| formula | symmetry | case | method | average volume per atom [A^3/atom] | experimental value |
|---|---|---|---|---|---|
| Ti | No. 191 | +0.75% [0001] uniaxial strain | SCAN | 17 | unstrained Ti (P63/mmc): volume = 17.66 Å³/atom (diffraction) |
| yttrium chromium zinc carbide (Y₂Cr₄Zn₃C₃) | No. 15 | - | DFT (r2SCAN) | 14 | - |
| CeRhCd | Cmcm | - | DFT (r2SCAN) | 22 | - |
| intermetallic Hf₂RuPd | No. 225 | - | DFT (r2SCAN) | 17 | - |
| In3Al2P2As3 | R3m | -0.5% biaxial strain in the (0001) plane | GFN1-xTB (tight binding) | 25 | - |
| niobium germanide (Nb₂Ge) | No. 189 | - | PET-OMAD-S (machine-learned potential) | 17 | - |
| intermetallic Ti₃Pt₅ | No. 72 | - | DFT (r2SCAN) | 15 | volume = 15.21 Å³/atom (diffraction) |
| Al₃NbO₁₄Si₂Sr₃ | No. 150 | - | DFT (r2SCAN) | 13 | - |
| strontium zinc manganese fluoride (SrZn₂MnF₈) | No. 82 | - | r2SCAN+U | 13 | - |
| magnesium zirconium telluride (MgZrTe₂) | No. 194 | at a pressure of 2 GPa | TM | 24 | - |
| lanthanum manganese nickel silicide (La₂MnNiSi₄) | No. 38 | - | DFT (r2SCAN) | 19 | - |
| In₂SSe₂ | No. 44 | - | DFT-LDA | 26 | - |
| Se₂Te₂TiZr | No. 156 | -0.5% [112̄0] uniaxial strain | rVV10 | 27 | - |
| iron gallium boride (Fe₆Ga₂B) | No. 164 | - | DFT (r2SCAN) | 12 | - |
| nickel boride (Ni₂B) | No. 140 | - | hybrid DFT (HSE06) | 9 | volume = 8.82 Å³/atom (diffraction) |
| Pb4AtI7 | Cm | - | r2SCAN+rVV10 | 43 | - |
| intermetallic TiCu₅ | No. 216 | - | SCAN+rVV10 | 12 | - |
| intermetallic Sc₆Zn₆SnPb₂ | No. 12 | at a pressure of 6 GPa | DFT (r2SCAN) | 18 | - |
| CMgN₂ | No. 166 | ε_biax = -0.5% in the (112̄0) plane | DFT (PBEsol) | 11 | - |
| manganese platinum germanide (MnPt₁₁Ge₂₄) | No. 10 | - | DFT (PBEsol) | 17 | - |
| alpha-quartz O₂Si | - | - | DFT (r2SCAN) | 13 | volume = 12.58 Å³/atom (diffraction) |
| zinc silicide (Zn₂Si) | No. 225 | ε_biax = -2% in the (001) plane | hybrid DFT (HSE06) | 17 | - |
| C₄N₅Se₃ | No. 2 | at a pressure of 4.5 GPa | r2SCAN+D3(BJ) | 13 | - |
| CGe₃Si₄ | No. 38 | at a pressure of 3 GPa | GFN1-xTB (tight binding) | 20 | - |